Computed values

Crystal  Symmetry  System  Theory  Remark  Result  experiment
CsNa2Bi  R-3m, No. 166  -  r2SCAN  -  electron effective mass 0.08 m₀  -
SrCuCr2O8  P-1, No. 2  T = 300 K  r2SCAN  -  ω at 50% κ_ph accumulation 60 cm^-1; ω at 90% κ_ph accumulation 358 cm^-1  -
K2AgI3  Pnma, No. 62  -  r2SCAN+rVV10  -  electron effective mass 0.33 m₀  -
Ca2HfZrN4  P2/m, No. 10  -  r2SCAN  -  r.m.s. amplitude of vibration of calcium parallel to the a axis at 298 K 0.065 angstrom; √⟨u_b²⟩ of Ca at 298 K 0.065 angstrom; square root of the c-axis mean-square displacement (MSD) of Ca at 298 K 0.064 angstrom; r.m.s. amplitude of vibration of hafnium parallel to the a axis at 298 K 0.057 angstrom; √⟨u_b²⟩ of Hf at 298 K 0.058 angstrom; square root of the c-axis mean-square displacement (MSD) of Hf at 298 K 0.057 angstrom  -
Y4Pt3Cu  Pm, No. 6  -  r2SCAN  -  width of the energy range where the principal components of Re ε differ in sign 0.00 eV; ⟨ε_2^inter⟩ (800–2500 nm) 37  -
LaHfFe10  Pmmm, No. 47  -  r2SCAN  -  DOS at E_F with SOC 0.67 per eV per atom; binding energy per atom relative to free atoms (SOC included) 4.59 eV atom⁻¹  -
BeAs2  P21/c, No. 14  conduction electrons  HSE06 + SOC  -  max. power factor/τ (T = 300 K) 19 ×10¹⁰ W/(m K² s); max. power factor/τ (T = 600 K) 38 ×10¹⁰ W/(m K² s); max. power factor/τ (T = 900 K) 54 ×10¹⁰ W/(m K² s)  -
BCl  P42/nmc, No. 137  -  PET-OMat-S+D3(BJ) (machine-learned potential)  without LO-TO splitting  highest Γ-point phonon frequency 1367 cm^-1  highest zone-centre phonon = 1302 cm⁻¹ (Raman and infrared spectroscopy)
NaSrYCl6  P-31c, No. 163  -  r2SCAN + SOC  -  VB spin splitting 0.00 meV; VB spin-splitting coefficient α 0.00 eV Å; conduction-band spin splitting 0.00 meV; CB spin-splitting coefficient α 0.00 eV Å  -
Fe2Rh4InAl  P4/mmm, No. 123  -  r2SCAN  -  bulk modulus B_0 202 GPa  -
cubic bismuth stannate (110) on a tetragonal AlInAs2(100) [zincblende (110)] substrate  -  -  r2SCAN+rVV10  -  work of separation per unit area 0.88 J/m²; shortest distance across the interface 1.74 angstrom  -
AgSn3Se4  I4/mmm  -  r2SCAN+rVV10  -  ρλ product along the least favorable axis 24.8 ×10⁻¹⁶ Ω m²  -
Ag2SnTe3  Cc, No. 9  neutral V(Ag) center, Ag-rich regime  r2SCAN  -  energy of formation 0.36 eV  -
PrOs2  Fd-3m  -  r2SCAN  -  DOS at E_F with SOC 1.08 per eV per atom  -
CaV2O5  Pmmn  -  r2SCAN  not the ground state  total magnetic moment per atom 0.25 Bohr magnetons per atom  -
Mg2PbSnSe4  P2/m, No. 10  -  HSE06  -  calculated band gap 0.95 eV  -